Reported measurements

composition, source, volume of the conventional unit cell [Å³]
"Cd(CN)2 (P-43m, 10 atoms per cell)", measured, 250.2
"Ni2Si (Pnma, Z = 4)", measured, 131.9